DFT results

According to DFT-r2SCAN, Ga4CdP4S [R3m, No. 160] (temp. 600 K) has a lattice thermal conductivity along the a axis of 12 W/m·K, a lattice thermal conductivity κl in the b direction of 12 W/m·K and a LTC along the c-axis of 4.6 W/m·K.

Measurements on TaN (P-62m) find a volume of 11.34 Å³/atom (diffraction). At the DFT-PBEsol level, ε-tantalum(III) nitride [P-62m, No. 189] shows a mean atomic volume of 11.2 Å3/atom.

At the r2SCAN with spin–orbit coupling level, ZnGeAsP [I2_12_12_1, No. 24] (remark: The undoped crystal's own electrons and holes change the coefficient by 10 μV/K or more up to 10¹⁸ per cm³ at 900 K, and the second set's often at heavier doping and lower temperature too. Those values hang on the gap, and on giving electrons and holes the same relaxation time. r2SCAN usually makes a gap too narrow. HSE06 gives these bands a gap of 1.60 eV) shows a σ/τ at zero doping and T = 600 K of 0.00010 ×10¹⁸ per Ω m s and a σ/τ at zero doping and T = 900 K of 0.0095 ×10¹⁸ per Ω m s.

According to DFT-r2SCAN, cubic trihafnium tetranitride [I-43d, No. 220] (remark: signs depend on the cell's orientation) has an electronic contribution to the Pockels coefficient r41 of -0.22 pm/V.